DFT results

At the r²SCAN level, the (100) surface of Ti4Ni4Ge7 (I4/mmm) (no spin) shows a γ_surf of 1.5 J m⁻².
According to r²SCAN, DyCoH6 (R-3m) (remark: 4f levels left out) has a theoretical energy band gap of 1.9 eV.
At the r²SCAN level, Ca2RuRhSi2 (P-4m2) shows an EFG tensor eigenvalue V_zz for Ca of -1.04 ×10²¹ V/m², an asymmetry parameter of the electric field gradient at Ca of 0.17, an absolute value of eQV_zz/h at the calcium nucleus of 1.03 MHz, a max. NQR freq. (Ca) of 0.219 MHz, an EFG tensor eigenvalue V_zz for Ru of 4.56 ×10²¹ V/m² and an asymmetry parameter of the electric field gradient at Ru of 0.00.
At the DSH level, C10H6Te2 (P-1) shows a theoretical E_g (direct) of 3.781 eV.
At the revPBE+D3 level, Ba2B10O17 (P-1) shows a V/N of 11 Å³/atom. When Ba2B10O17 (P-1) is measured, the volume is 10.64 Å³/atom (296 K, diffraction).
According to r2SCAN+U, GaCrVO6 (P42nm) has a magnetic moment on the chromium atom of 1.76 Bohr magnetons and a magnetic moment on the vanadium atom of 0.11 Bohr magnetons.
At the r²SCAN level, a Ge-for-Si substitution in chalcopyrite zinc silicon diarsenide (I-42d) (1-in-8 replacement) shows an energy of substitution of 0.2 eV.
According to r2SCAN+U, SrMnPuO6 (P-31c) has a mean Bader effective charge Q_B of Sr of 1.70 e, a mean Bader effective charge Q_B of Mn of 1.99 e, a mean Bader effective charge Q_B of Pu of 2.66 e and a mean Bader effective charge Q_B of O of -1.06 e.